Within r²SCAN+U+rVV10, Co3TeO8 (R-3m) is found to have a rms displacement at 298 K (Co, c) of 0.087 Å, a rms displacement at 298 K (Co, perpendicular to c) of 0.058 Å, a rms displacement at 298 K (Te, c) of 0.093 Å, a rms displacement at 298 K (Te, perpendicular to c) of 0.056 Å, a rms displacement at 298 K (O, c) of 0.092 Å and a rms displacement at 298 K (O, perpendicular to c) of 0.073 Å.

Sr3Al2Ge2 (Immm) was studied in r²SCAN with spin–orbit coupling (remark: The undoped crystal's own electrons and holes change the coefficient by 10 μV/K or more up to 10²¹ per cm³ at 300 K, up to 10²¹ at 600 K and up to 10²¹ at 900 K, and the second set's often at heavier doping and lower temperature too. Those values, of which some even have their sign reversed, hang on the overlap, and on giving electrons and holes the same relaxation time. r2SCAN can close a real gap. HSE06 gives these bands no gap), where its undoped Seebeck coefficient (a, 300 K) equals -9 μV/K, its undoped Seebeck coefficient (a, 600 K) equals -17 μV/K, its undoped Seebeck coefficient (a, 900 K) equals -24 μV/K, its undoped Seebeck coefficient (b, 300 K) equals 7 μV/K, its undoped Seebeck coefficient (b, 600 K) equals 12 μV/K and its undoped Seebeck coefficient (b, 900 K) equals 14 μV/K.

Free carriers (electrons) in USb2O6 (C2/m) was studied in HSE06 with spin–orbit coupling (remark: The electrons are so heavy that they may hop rather than move in bands, which the calculation assumes), where its Seebeck coefficient at 300 K (doping 1e+18 per cm³) equals -833 μV/K, its Seebeck coefficient at 300 K (doping 1e+19 per cm³) equals -635 μV/K, its Seebeck coefficient at 300 K (doping 1e+20 per cm³) equals -436 μV/K and its Seebeck coefficient at 300 K (doping 1e+21 per cm³) equals -233 μV/K.

BaMnAgP (P4/nmm) was studied in r²SCAN, where its mean interband ε2 from 800 to 2500 nm equals 26.

Within r²SCAN, MnFe2PtNi2 (P2/m) (remark: doubtful: it includes the strain energy of another functional's geometry) is found to have an energy of formation of -0.19 eV per atom.

Within r²SCAN+rVV10, Cs2CeSc2Se6 (C2/m) is found to have an energy above hull of 17 meV/atom, a cohesive energy of 4.65 eV/atom and a density of 4.55 g/cm³.

Within r²SCAN, Sr2Pd5Sb2 (P4/mmm) is found to have an absorption of a small sphere in water (400 to 700 nm) of 21 μm²/μm³ and an absorption of a small sphere in water (700 to 1350 nm) of 11 μm²/μm³.

K4NdDy3Te8 (R-3m) was studied in r²SCAN+rVV10 (remark: 4f levels left out), where its energy above hull equals 2 meV/atom, its density equals 5.32 g/cm³ and its formation energy with spin-orbit coupling equals -1.644 eV/atom.

Within r²SCAN+rVV10, Tl3La2HoSe6 (C2/m) (remark: 4f levels left out) is found to have a calculated band gap of 1.62 eV.

Y3Ta2N6 (I4/mmm) was studied in r²SCAN, where its volume equals 13.7 Å³ per atom.

Within r²SCAN+rVV10, C2H8Br3CuNO (P-1) is found to have a shear modulus of 7.2 GPa, a Young's modulus of 18.9 GPa, a Poisson ratio of 0.32, a density of 3.01 g/cm³, a hydrostatic bulk modulus of 16.2 GPa and a universal anisotropy index of 2.3.

Within r²SCAN+U and HSE06, KCrF3 (C2/m) is found to have a static permittivity of 7.0.

Within r²SCAN+rVV10 with HSE06 band edges, cubic AlAs(110) on top of cubic GaAs(110) is found to have a valence offset (film less substrate) of -0.64 eV. Experimentally, the interface of AlAs with GaAs has a valence band offset of 0.4 eV (in size, (110) face, GaAs grown on AlAs at 580 C, XPS).

Within r²SCAN+U, BaMoF7 (P2_1/c) is found to have an effective density of valence states at 300 K of 1.3e+21 per cm³, a distance to the next valence band of its spin of 0.00 eV and a distance to the valence top of the other spin of 0.56 eV.

Within PBEsol, SiO2 (Ama2) is found to have a mean electron mass of 0.56 electron masses. In the lab, SiO2 (amorphous) shows an electron mass of 0.5 m_e (film, tunnelling effective mass, thermally grown thin oxide, Fowler-Nordheim tunnelling).

The (012) surface of Hf2MoO6 (P-1) (ending in O over O and Hf2MoO2) was studied in r²SCAN+U, where its filled surface states above valence top equals 0.22 eV and its tensile surface stress averaged over directions equals 3.1 N/m.

Within r²SCAN, Sc2CoRhGa4 (Amm2) is found to have a mean Bader charge (Sc) of 1.58 e, a mean Bader charge (Co) of -0.82 e, a mean Bader charge (Rh) of -1.37 e and a mean Bader charge (Ga) of -0.24 e.

MoSe3 (Imma) was studied in TASK, where its reflectance at 589 nm equals 43.45 %, its refractive index at 589 nm equals 2.454, its extinction coefficient at 589 nm equals 2.330, its refractive index at 193 nm equals 1.525 and its extinction coefficient at 193 nm equals 1.332.

Within r²SCAN+U shifted to the HSE06 gap, Bi2MnInO6 (P1) is found to have a refractive index at 589 nm (at 57° from c) of 2.33, a refractive index at 589 nm (at 21° from b) of 2.44 and a refractive index at 589 nm (at 16° from a) of 2.47.

Within r²SCAN, Fe2CoGe (F-43m) is found to have a highest mode slope of 2.5 cm-1/GPa, a highest mode Gruneisen parameter of 1.67, a least Gruneisen parameter of modes from 50 cm-1 of 1.67 and a bulk modulus of 182 GPa.

MnGeON (P4/nmm) was studied in r²SCAN with spin–orbit coupling, where its orbital moments (spins along c, Mn) equals -0.012 μB.

Within r²SCAN, the (301) surface of Ti5N2 (C2/c) (terminated by Ti0.5N0.5 (out of Ti3N2), with a half-occupied layer of Ti, a half-occupied layer of Ti, Ti2.5N1.5 (out of Ti3N2) and Ti beneath) is found to have a work function of 3.00 eV.

Ba4AgTa3O12 (R-3m) was studied in HSE06, where its calculated band gap equals 3.46 eV.

Within r²SCAN+rVV10, Bi3Se2S2Cl (C2/m) is found to have an electron mass (along b) of 0.13 m_e, an electron mass (at 5° from a) of 0.18 m_e and an electron mass (at 5° from the normal to the ab plane) of 0.35 m_e.

Within PBEsol, IrN2 (P2_1/c) (under uniaxial strain of -0.5% in the [010] direction) is found to have a calculated band gap of 0.36 eV.

Within r²SCAN with spin–orbit coupling, Ag2PdP2O7 (C2/c) (remark: The undoped crystal's own electrons and holes change the coefficient by 10 μV/K or more up to 10¹⁸ per cm³ at 900 K, and the second set's often at heavier doping and lower temperature too. Those values hang on the gap, and on giving electrons and holes the same relaxation time. r2SCAN usually makes a gap too narrow. HSE06 gives these bands a gap of 3.13 eV) is found to have a undoped Seebeck coefficient with scattering by density of states (900 K) of -422 μV/K.

Within LDA, Cs2CuCl4 (Pnma) is found to have an elastic constant C33 of 33.4 GPa, an elastic constant C44 of 2.0 GPa and an elastic constant C66 of 3.8 GPa.

C14H15FN4O4 (P-1) was studied in r²SCAN with spin–orbit coupling, where its valence spin splitting equals 0.00 meV, its valence spin splitting coefficient α equals 0.00 eV Å, its conduction spin splitting equals 0.00 meV and its conduction spin splitting coefficient α equals 0.00 eV Å.

Ir2Zn2B (P4/mbm) was studied in r²SCAN, where its bulk modulus equals 217 GPa.

Within HSE06, Mg3N2 (P6_3/mmc) ((0001) in-plane biaxial strain of +3%, no out-of-plane cell relaxation) is found to have a calculated band gap of 2.27 eV. Measurements on unstrained Mg3N2 (Ia-3) find a band gap of 2.8 eV.

Within r²SCAN+rVV10 and r²SCAN, Ba(AsF6)2 (P1) is found to have a strongest infrared line of 673 cm-1, a strongest infrared line's intensity of 325 km/mol, a total infrared intensity of 2837 km/mol and a highest polar longitudinal frequency of 784 cm-1.

Within r²SCAN, Mg2Hf2Ti (I4/mmm) is found to have a nearest neighbours (Hf–Ti) of 2.98 Å and a nearest neighbours (Mg–Mg) of 3.02 Å.